When LuB2 (P6/mmm) is measured, the volume is 11.26 Å³/atom (diffraction).
Q: What does r²SCAN give for AlB2-type LuB2?
A: The volume is 11 Å³/atom.

Q: What does r²SCAN give for YNiP (P63/mmc, no. 194)?
A: The density is 5.88 g/cm³, the cohesive energy is 5.39 eV/atom and the states at Fermi level is 0.53 per eV per atom.

Task: estimate the r2SCAN linear response result for Li4FeSb2 (P4122, no. 91) (transition: Néel).
Answer: mean-field Néel temperature by linear response 648 K, Curie-Weiss temperature by linear response 212 K, magnon bandwidth by linear response 153 meV and magnon speed by linear response 28.2 km/s

Q: What does r2SCAN with spin-orbit coupling, self-consistent give for Li3Cr3Te4I4 (R3m, no. 160)?
A: The self-consistent anisotropy constant K in r2SCAN is -2.29 MJ/m³ and the self-consistent anisotropy energy per magnetic atom in r2SCAN is -1.944 meV.

Measurements on RbF (Fm-3m) find a highest zone-centre phonon of 156 cm⁻¹ (far-infrared reflection).
Task: estimate the PBE result for rock-salt RbF (Fm-3m, no. 225) (remark: without LO-TO splitting).
Answer: highest zone-center phonon frequency 132 cm-1

Task: estimate the r2SCAN+rVV10 result for the (101) facet of Rb2PdBr4 (I4/mmm, no. 139).
Answer: surface ionization energy 5.8 eV

Task: estimate the optB86b-vdW result for the (100) facet of WGeSi (I4mm, no. 107) (4.9-Å-thick slab).
Answer: density of states within about 0.2 eV of the Fermi level 0.477 states/eV per atom

Task: estimate the MACE-MPA-0+D3(BJ) (machine-learned potential) result for a sheet of WSSe (Cm) (1 layer).
Answer: cleavage energy 0.5 J/m2

Q: What does r²SCAN give for YPtSn (P-6m2, no. 187)?
A: The formation energy is -1.1 eV/atom.

As measured, unstrained OsO2 (P42/mnm) has a volume of 10.75 Å³/atom (diffraction).
Q: What does PBEsol give for rutile-type OsO2 (-3% (110) biaxial strain)?
A: The volume is 10 Å³/atom.

Task: estimate the r²SCAN result for RbNi2AsP (P4/nmm).
Answer: formation energy -0.5 eV/atom

Q: What does rev-vdW-DF2 give for a 2D slab of MoO3-II (N = 2 layers)?
A: The cleavage energy is 0.3 J/m2.

Task: estimate the r²SCAN result for Li6Zr4S11 (C2/m, no. 12).
Answer: static dielectric constant 45

Q: What does r²SCAN give for Ta2Ni3Se8 (Pbam)?
A: The net magnetic moment is 0.0 μB/atom.

Experimentally, TlMnF3 (Pm-3m) has an ordered moment of 4.9 μB (cubic perovskite, for Mn, 4.2 K, neutron diffraction).
Q: What does HSE06 give for TlMnF3 (Pm-3m)?
A: The largest atomic moment is 4.29 μB, the magnetisation is 0.00 T and the lead of parallel spins over the best other order is -26 meV per magnetic atom.

Task: estimate the r2SCAN+rVV10 result for Li2SiP2 (Cc, no. 9).
Answer: density 2.03 g/cm³, energy above competing phases 20 meV/atom and cohesive energy 3.63 eV/atom

Q: What does r²SCAN give for Ba2CrTaO6 (R3m, no. 160)?
A: The density is 7.24 g/cm³, the energy above competing phases is 32 meV/atom and the cohesive energy is 6.35 eV/atom.

Task: estimate the r2SCAN+rVV10 result for CsCu3S3 (P-62m, no. 189).
Answer: least plasma energy over polarisations 0.08 eV, share of sunlight that a flat surface absorbs 54 %, plasmonic quality −ε1/ε2 at 633 nm 0.00 and reflectance at 633 nm 52 %

Q: What does r²SCAN give for MgZrRu6B (F-43m, no. 216)?
A: The largest atomic moment is 0.20 μB, the magnetisation is 0.14 T, the size of the spin polarisation at Fermi level is 18 % and the lead of parallel spins over the best other order is 1 meV per magnetic atom.

Q: What does LDA give for ordered Sc0.5Al0.5N (P-4m2, no. 115)?
A: The mean electron effective mass is 0.60 m_e.

Q: What does PBE0 give for ScAl2N3 (P3m1, no. 156) (+2% uniaxial strain parallel to [0001])?
A: The computed smallest direct gap is 5.056 eV.

Measurements on ZrBr4 (cubic, Pa-3) find a formation enthalpy of -760.7 kJ/mol (298 K).
Task: estimate the r2SCAN+rVV10 result for ZrBr4 (I4/mmm, no. 139).
Answer: formation energy -1.4 eV/atom

Task: estimate the SevenNet-0 (machine-learned potential) result for V3Ga (P63/mmc, no. 194).
Answer: lowest optical phonon at the zone centre (negative if imaginary) -48.29 cm⁻¹

Q: What does PET-OMat-S+D3(BJ) (machine-learned potential) give for a 2D slab of SnZnTe2 (bilayer, parallel stacking, Te over Zn)?
A: The binding energy of the two layers is 0.373 J/m².